Calculated properties

formula, space group, method, remark, bulk-to-shear modulus ratio, longitudinal speed of sound [km s⁻¹], transverse acoustic velocity [km s⁻¹], average sound velocity [km s⁻¹], T_Debye [K], glass limit of κ_lat [W/m·K], observed
hexagonal Ti2Be17, "P63/mmc, hexagonal", r²SCAN, "metallic, and in good metals electrons carry most of the heat", 0.83, 11.7, 7.96, 8.68, 1253, 3.6, -
triclinic ZnVSiO5, "P-1, triclinic", r²SCAN+U, -, 1.96, 7.24, 3.99, 4.44, 598, 1.7, -
orthorhombic BaSrMgAs2, "Cmc21, orthorhombic", r²SCAN+rVV10, -, 1.69, 4.01, 2.31, 2.56, 245, 0.49, -
Na4Al3Ge3O12Br, P-43n, r²SCAN, -, 2.27, 5.54, 2.92, 3.26, 383, 0.98, -
rhombohedral Na2Mg(CO3)2, "R-3, rhombohedral", r²SCAN, -, 1.84, 6.89, 3.87, 4.30, 588, 1.7, -
triclinic C6H10Ag2I2N2S2, "P-1, triclinic", r²SCAN+rVV10, -, 2.28, 2.67, 1.40, 1.57, 197, 0.54, -
orthorhombic SrMn6O11, "Cmc21, orthorhombic", r²SCAN+U, -, 2.47, 7.15, 3.67, 4.11, 557, 1.7, -
tetragonal Rh5Ir4, "I4/mmm, tetragonal", r²SCAN, "metallic, and in good metals electrons carry most of the heat", 1.65, 5.87, 3.40, 3.77, 466, 1.2, -
stannite CuZn2InSe4, -, r²SCAN, -, 2.38, 4.24, 2.20, 2.46, 256, 0.58, "CuZn2InSe4 (sphalerite, cation-disordered, F-43m): Debye temperature 259 K (ceramic, calorimetric, heat capacity)"
tetragonal SrScS2F, "P4/mmm, tetragonal", r²SCAN, -, 1.70, 6.36, 3.65, 4.05, 440, 1.0, -
hexagonal CeCuSi, "P63/mmc, hexagonal", r²SCAN, "metallic, and in good metals electrons carry most of the heat", 1.52, 4.88, 2.89, 3.21, 349, 0.79, -
triclinic Eu8In3, "P-1, triclinic", r²SCAN, "metallic, and in good metals electrons carry most of the heat", 1.68, 2.50, 1.44, 1.60, 145, 0.28, -
CaY5Al3, P63/mcm, r²SCAN, "metallic, and in good metals electrons carry most of the heat", 1.47, 5.10, 3.04, 3.37, 335, 0.69, -
KFeHBP2O9, P-1, r²SCAN+U, -, 1.72, 6.32, 3.61, 4.02, 531, 1.5, -
Sr2InS4, P-1, r²SCAN+rVV10, -, 2.07, 4.15, 2.25, 2.51, 255, 0.56, -
hexagonal Ti6Bi2P, "P-62m, hexagonal", r²SCAN, "metallic, and in good metals electrons carry most of the heat", 2.31, 4.96, 2.60, 2.91, 329, 0.82, -